InPa$_2$Se$_6$ [#12] by r2SCAN+rVV10 => states at Fermi level with spin-orbit coupling 0.41 per eV per atom
CdSiAsP [I212121], interstitial H by r2SCAN with HSE06 band edges => transition level above valence band (+1/-1) 1.18 eV, transition level below conduction band (+1/-1) 0.67 eV
hcp In by DFT (LDA) => volume 24.6 Å³/atom; vs measured: In (I4/mmm): volume = 25.49 Å³/atom (diffraction)
Ba$_2$Sc$_2$O$_5$ [#55] by DFT (r2SCAN) => electron Frohlich coupling 3.00, electron polaron binding 191 meV, electron polaron mass 2.0 m_e, hole Frohlich coupling 7.00, mean longitudinal polar phonon 61 meV
ThNiAl [#189] by DFT (r2SCAN) => colour CIELAB (L*) 80, colour CIELAB (a*) 4, colour CIELAB (b*) 0.00, colour CIELAB (C*) 4
titanium digermanide (111) (Fddd)/distrontium germanide (100) (Pnma) by r2SCAN+rVV10 (remark: this method failed a lab check: work of separation) => work of separation 1.47 J/m²
w-AlN, $\mathrm{Ca_{Al}}$–$\mathrm{Ga_{Al}}$ by hybrid DFT (HSE06) => binding energy (positive if they attract) (Ca_Al(+1) + Ga_Al(0) → Ca_Al–Ga_Al(+1)) 0.02 eV, binding energy (positive if they attract) (Ca_Al(0) + Ga_Al(0) → Ca_Al–Ga_Al(0)) 0.01 eV, binding energy (positive if they attract) (Ca_Al(-1) + Ga_Al(0) → Ca_Al–Ga_Al(-1)) -0.04 eV
Fe$_2$Ni$_3$Pt$_2$ [#12] by DFT (r2SCAN) => mean Bader charge (Fe) 0.66 e, mean Bader charge (Ni) 0.13 e, mean Bader charge (Pt) -0.85 e
Sr$_2$FeSbO$_6$ [#87] by DFT (r2SCAN) => Curie Weiss temperature -299 K
Ti$_2$PS$_2$ [#166], 2D sheet, 3 layers by r2SCAN+D3(BJ) => work function 5.70 eV
HgBe$_7$S$_5$Se$_3$ [#156] by SevenNet-0 (machine-learned potential) => energy of formation -0.78 eV/atom
Y$_3$GaS$_6$ [#36], (111) face, outermost layer Y, subsurface S, from the bulk band edges by hybrid DFT (HSE06) => surface ionization energy 6.31 eV
Cs$_3$Pr$_2$PmS$_6$ [#12], $\mathrm{V_{Cs}}$ defect, site 4g at 0 0.33 0, in the growth that favours it most by r2SCAN+rVV10 with HSE06 band edges (remark: further charges may be stable) => formation energy with Fermi level at valence band top (charge 0) 1.62 eV, formation energy with Fermi level at valence band top (charge -1) 2.03 eV
NaY$_2$InS$_4$ [#166] by DFT (r2SCAN) => net moment 0.00 μB/atom
TiFeSb [#216] by DFT (r2SCAN) => mean Bader charge (Ti) 1.26 e, mean Bader charge (Fe) -0.57 e, mean Bader charge (Sb) -0.69 e
TlCu$_2$SbS$_4$ [#152], temperature: 300 by Boltzmann equation in r2SCAN => mean lattice thermal conductivity in r2SCAN at 300 K 0.74 W/(m K), lattice thermal conductivity in its worst direction at 300 K by the Boltzmann equation in r2SCAN 0.72 W/(m K), ratio of the best direction's lattice thermal conductivity to the worst's at 300 K by the Boltzmann equation in r2SCAN 1.05, mean width of the phonons, as a share of their frequency, at 300 K by the Boltzmann equation in r2SCAN 7.19 %, share of the lattice thermal conductivity that is tunnelling between modes at 300 K by the Boltzmann equation in r2SCAN 23.04 %
1:2 ordered perovskite Ba$_3$MgNb$_2$O$_9$, $\mathrm{V_{Mg}}$ defect by r2SCAN with HSE06 band edges (remark: further charges may be stable) => unpaired electrons (charge +3) 1, unpaired electrons (charge -2) 0.00
SrTcO3 [Pnma], at 600 K by DFT (r2SCAN) => median free path (heat carriers) 3.4 nm, median speed (heat carriers) 3.3 km/s, median lifetime (heat carriers) 1.6 ps
MgAs$_4$(100) (P4$_1$2$_1$2)/cadmium telluride (110) (F$\bar{4}$3m) by r2SCAN+rVV10 => work of separation 0.350 J/m², shortest distance across 2.60 Å, interface dipole -0.304 eV
Pb$_2$(BO$_3$)Br [#150], $\mathrm{Si_{B}}$ defect, in the growth that favours it most by r2SCAN with HSE06 band edges => formation energy with Fermi level in mid gap 1.42 eV
Ra$_2$PBr [#166] by r2SCAN+rVV10 => energy above hull 0.0 meV/atom, cohesive energy 3.80 eV/atom, density 5.80 g/cm³, formation energy with spin-orbit coupling -1.708 eV/atom
PtInSn [#216] by DFT (r2SCAN) => plasma frequency 6.94 eV, rms Fermi velocity 11.7 ×10⁵ m/s, resistivity times mean free path 12.4 ×10⁻¹⁶ Ω m²
Ca5Mg3 [I4/mcm] by DFT (r2SCAN) => absorption of a small sphere in water (400 to 700 nm) 78 μm²/μm³, absorption of a small sphere in water (700 to 1350 nm) 3.1 μm²/μm³
Cs$_2$PdBi$_2$ [#63] by r2SCAN+rVV10 => elastic constant (C11) 22.3 GPa, elastic constant (C12) 12.7 GPa, elastic constant (C13) 6.8 GPa, elastic constant (C22) 28.2 GPa, elastic constant (C23) 17.6 GPa, elastic constant (C33) 35.8 GPa
SrAgW$_2$O$_8$ [#2] by DFT (r2SCAN) => gap slope with pressure 15.2 meV/GPa, calculated gap slope with log volume -0.80 eV, calculated least direct gap slope with log volume -0.26 eV, log moment slope with log volume -0.09, hydrostatic bulk modulus 52.5 GPa
AlAsS4 [P222] by hybrid DFT (HSE06) => calculated least direct gap 3.07 eV, calculated band gap with spin-orbit coupling 2.97 eV
TiMoN [#74] by DFT (PBEsol) => lowest optical phonon at the zone centre (negative if imaginary) 129.9 cm⁻¹, electron-phonon coupling constant λ 0.609, electrons' mean free path at 300 K 3.092 nm
MgZn$_5$S$_4$Te$_2$ [#8], on the lattice of CdZn5S4Te2 by DFT (PBEsol) => lowest optical phonon at the zone centre (negative if imaginary) 43.42 cm⁻¹
Ruddlesden–Popper Sr$_3$Ti$_2$O$_7$ by BLYP => volume 13.6 Å³/atom; vs measured: volume = 12.92 Å³/atom (diffraction)
ZrSiP2 [Pm] by rVV10 => density of states within about 0.2 eV of the Fermi level 0.045 states/eV per atom
Ba2AuSn [P4/mmm] by DFT (r2SCAN) => elastic constant (C11) 46.6 GPa, elastic constant (C12) 22.1 GPa, elastic constant (C13) 22.9 GPa, elastic constant (C33) 61.4 GPa, elastic constant (C44) 18.4 GPa, elastic constant (C66) 19.5 GPa
lutetium(10$\bar{1}$1) (P6$_3$/mmc)/Ti$_3$Se$_4$(10$\bar{1}$0) (P6$_3$/m) by r2SCAN+rVV10 => work of separation 2.17 J/m², shortest distance across 2.69 Å, contact potential -1.17 eV